compound	space group	method	result	measured
MgZnLa2In2	Cmcm	PET-OMat-S (machine-learned potential)	Voigt–Reuss–Hill shear modulus 18.23 GPa; VRH-averaged elastic modulus E 48.02 GPa; maximum zone-centre vibrational frequency of the computational cell 255.4 1/cm; E − E(Immm ordering) 9.514 meV atom⁻¹; Poisson's ratio (Voigt–Reuss–Hill average) 0.317; polycrystalline P-wave velocity 3.396 km s⁻¹	-
Ti2TaVC4	R-3m, No. 166	MACE-MPA-0 (machine-learned potential)	Voigt–Reuss–Hill shear modulus 210.5 GPa; VRH-averaged elastic modulus E 515.1 GPa; C11 582.0 GPa; C12 161.6 GPa; C13 188.8 GPa; C33 549.4 GPa	-
Na2CdSnSe3S	P1, No. 1	MACE-MPA-0 (machine-learned potential)	Voigt–Reuss–Hill shear modulus 7.81 GPa; VRH-averaged elastic modulus E 21.38 GPa; maximum zone-centre vibrational frequency of the computational cell 304.6 1/cm; alloy formation enthalpy from the I-4 parent compounds Na2CdSnS4 and Na2CdSnSe4 -0.488 meV atom⁻¹; Poisson's ratio (Voigt–Reuss–Hill average) 0.368; polycrystalline P-wave velocity 3.180 km s⁻¹	-
sodalite-type MgO	-	PET-OMAD-S (machine-learned potential)	Voigt–Reuss–Hill shear modulus 31.19 GPa; VRH-averaged elastic modulus E 84.47 GPa; C11 182.4 GPa; C12 53.66 GPa; C44 18.30 GPa; Poisson's ratio (Voigt–Reuss–Hill average) 0.354	MgO (Fm-3m): shear modulus 131 GPa, Young's modulus 300 GPa (298 K), Poisson's ratio 0.18 (298 K)
CdSiO3	R-3c, No. 167	r2SCAN	Voigt–Reuss–Hill shear modulus 129.2 GPa; VRH-averaged elastic modulus E 332.1 GPa; Poisson's ratio (Voigt–Reuss–Hill average) 0.285; polycrystalline P-wave velocity 7.958 km s⁻¹; transverse acoustic velocity vT in polycrystalline form 4.363 km s⁻¹; Debye characteristic temperature from elastic data 690.6 K	-
ordered IrGa0.5Al0.5	P4/mmm, No. 123	PET-OMAD-S (machine-learned potential)	Voigt–Reuss–Hill shear modulus 89.38 GPa; VRH-averaged elastic modulus E 236.8 GPa; C11 313.6 GPa; C12 180.9 GPa; C13 180.4 GPa; C33 314.3 GPa	-
Y2MnS4	Fd-3m, No. 227	PET-OMat-S (machine-learned potential)	Voigt–Reuss–Hill shear modulus 24.32 GPa; VRH-averaged elastic modulus E 64.81 GPa; C11 89.10 GPa; C12 52.31 GPa; C44 29.31 GPa; Poisson's ratio (Voigt–Reuss–Hill average) 0.333	-
CsCuSe	Cmcm, No. 63	PBEsol	Voigt–Reuss–Hill shear modulus 6.26 GPa; VRH-averaged elastic modulus E 16.63 GPa; Poisson's ratio (Voigt–Reuss–Hill average) 0.328; polycrystalline P-wave velocity 2.383 km s⁻¹; transverse acoustic velocity vT in polycrystalline form 1.206 km s⁻¹	-
LaCdIn5	P4/mmm, No. 123	r2SCAN	Voigt–Reuss–Hill shear modulus 19.09 GPa; VRH-averaged elastic modulus E 50.74 GPa; C11 72.56 GPa; C12 33.72 GPa; C13 37.85 GPa; C44 19.46 GPa	-
CaPtSiN	P4/nmm, No. 129	PET-OMAD-S (machine-learned potential)	Voigt–Reuss–Hill shear modulus 60.04 GPa; VRH-averaged elastic modulus E 155.5 GPa; C11 171.7 GPa; C12 106.1 GPa; C13 85.18 GPa; C33 249.6 GPa	-
CsNaMoCl6	P312, No. 149	MACE-MPA-0 (machine-learned potential)	Voigt–Reuss–Hill shear modulus 3.22 GPa; VRH-averaged elastic modulus E 8.76 GPa; C11 15.70 GPa; C12 9.82 GPa; C13 8.18 GPa; C33 12.07 GPa	-
Au2CdSiSe2Te2	C2, No. 5	SevenNet-0+D3(BJ) (machine-learned potential)	Voigt–Reuss–Hill shear modulus 8.93 GPa; VRH-averaged elastic modulus E 25.03 GPa; Poisson's ratio (Voigt–Reuss–Hill average) 0.401; polycrystalline P-wave velocity 2.667 km s⁻¹; transverse acoustic velocity vT in polycrystalline form 1.085 km s⁻¹; Debye characteristic temperature from elastic data 123.6 K	-